DFT results

## AgCu2PS4 in I-42m, no. 121, Vac(S) defect
HSE06 results
transition level above valence band (0/-2): 2.02 eV
transition level below conduction band (0/-2): 0.51 eV

## A15 Zr3Sn in Pm-3n, no. 223
PBEsol results
volume: 21.6 Å³/atom
experimental value: volume 22.31 Å³/atom (diffraction)

## potassium copper protactinium sulfide KCuPaS3 in Cmcm, no. 63
r2SCAN results
sizes of spin moments (with spin-orbit coupling, Pa): 0.84 μB

## Rh3PtGa2 in Pmc21
r2SCAN results
plasma frequency: 2.71 eV
rms Fermi velocity: 2.47 ×10⁵ m/s
resistivity times mean free path: 17.9 ×10⁻¹⁶ Ω m²
lowest plasma frequency: 2.39 eV
highest plasma frequency: 3.04 eV
resistivity times mean free path along best axis: 14.4 ×10⁻¹⁶ Ω m²

## Pd8Te2Se in C2/m, no. 12
r2SCAN results
states at the Fermi level: 0.44 per eV per atom

## scandium telluride Sc2Te3 in R-3, no. 148
r²SCAN+rVV10 results
hole mass (in the ab plane): 0.23 m_e
hole mass (along c): 0.52 m_e

## VO2F in P21/c
r2SCAN results
net moment: 0.00 μB/atom

## C8H10F3N3O3 in P-1, no. 2
r²SCAN+rVV10 results
elastic constant (C44): 8.1 GPa
elastic constant (C55): 4.9 GPa
elastic constant (C66): 9.5 GPa
elastic constant (C14): 0.1 GPa
elastic constant (C15): -1.8 GPa
elastic constant (C16): 4.4 GPa

## BaY2Mg3 in P4/mmm
r2SCAN results
electrons per atom (filled shells, Ba 5p): 6.0
band centre from the Fermi level (filled shells, Ba 5p): -14.17 eV
electrons per atom (filled shells, Y 4d): 2.5
band centre from the Fermi level (filled shells, Y 4d): -1.04 eV

## IF5 in Cmc21, +2% biaxial strain in the (001) plane
LDA results
volume: 14.3 Å³/atom
experimental value: unstrained IF5 (C2/c): volume 15.91 Å³/atom (diffraction)

## ScAlB4 in Cmmm
r²SCAN+rVV10 results
shear modulus: 157 GPa
Young's modulus: 371 GPa

## bismuth tungsten oxide Bi2WO6 in C2/m, no. 12, (010) face, Bi2WO6 termination above Bi2WO6, from the bulk band edges
HSE06 results
surface ionization energy: 7.15 eV